According to r2SCAN+U, FeO (C2/c) has a maximum on-site magnetic moment of 3.37 Bohr magnetons, a magnetisation μ0M of 0.00 T and a lowest energy among non-FM spin configurations, referenced to FM of -60.5 meV per magnetic atom. As measured, FeO (Fm-3m) has an ordered moment of 4.03 μB (for Fe, for the composition Fe₀.₉₉O, at 8 K, by neutron diffraction, on a powder).

At the PBE level, GdMg2 (Fd-3m) shows a maximum on-site magnetic moment of 7.25 Bohr magnetons, a magnetisation μ0M of 0.00 T, a spin polarization ratio at the Fermi energy (absolute value) of 0.0 % and a lowest energy among non-FM spin configurations, referenced to FM of -13 meV per magnetic atom.

At the PBE level, CsTl2MnS4 (Amm2) shows a maximum on-site magnetic moment of 1.75 Bohr magnetons, a magnetisation μ0M of 0.09 T, a spin polarization ratio at the Fermi energy (absolute value) of 100 % and a lowest energy among non-FM spin configurations, referenced to FM of 44.4 meV per magnetic atom.

According to PBE, Ca5Sb3 (P63/mcm) has a maximum on-site magnetic moment of 0.06 Bohr magnetons, a magnetisation μ0M of 0.04 T, a spin polarization ratio at the Fermi energy (absolute value) of 24 % and a lowest energy among non-FM spin configurations, referenced to FM of 9 meV per magnetic atom.

At the PBE level, Y3In (Pm-3m) shows a maximum on-site magnetic moment of 0.17 Bohr magnetons, a magnetisation μ0M of 0.08 T, a spin polarization ratio at the Fermi energy (absolute value) of 10 % and a lowest energy among non-FM spin configurations, referenced to FM of 1 meV per magnetic atom.

At the r2SCAN level, NaFeTi2O6 (Amm2) shows a maximum on-site magnetic moment of 3.60 Bohr magnetons, a magnetisation μ0M of 0.00 T and a lowest energy among non-FM spin configurations, referenced to FM of -224 meV per magnetic atom.

According to r2SCAN, Ni2PdSe2 (I4/mmm) (remark: the magnetic order is undecided) has a maximum on-site magnetic moment of 0.22 Bohr magnetons, a magnetisation μ0M of 0.08 T and a spin polarization ratio at the Fermi energy (absolute value) of 1 %.

According to r2SCAN, MnFePt2 (I4/mmm) has a maximum on-site magnetic moment of 4.01 Bohr magnetons, a magnetisation μ0M of 0.00 T, a spin polarization ratio at the Fermi energy (absolute value) of 0.0 % and a lowest energy among non-FM spin configurations, referenced to FM of -226 meV per magnetic atom.

At the PBE+U level, Fe2OCl2 (Fddd) shows a maximum on-site magnetic moment of 3.32 Bohr magnetons, a magnetisation μ0M of 0.00 T and a lowest energy among non-FM spin configurations, referenced to FM of -57 meV per magnetic atom.

According to r2SCAN, EuPt2Al2 (Fmmm) has a maximum on-site magnetic moment of 6.78 Bohr magnetons, a magnetisation μ0M of 0.85 T, a spin polarization ratio at the Fermi energy (absolute value) of 30 % and a lowest energy among non-FM spin configurations, referenced to FM of 8 meV per magnetic atom.

According to r2SCAN, Mn3FeSb4 (Cmce) has a maximum on-site magnetic moment of 3.81 Bohr magnetons, a magnetisation μ0M of 0.95 T and a spin polarization ratio at the Fermi energy (absolute value) of 3 %.

At the PBE+U level, Y5Fe2O12 (C2/m) shows a maximum on-site magnetic moment of 2.61 Bohr magnetons, a magnetisation μ0M of 0.00 T and a lowest energy among non-FM spin configurations, referenced to FM of -4 meV per magnetic atom.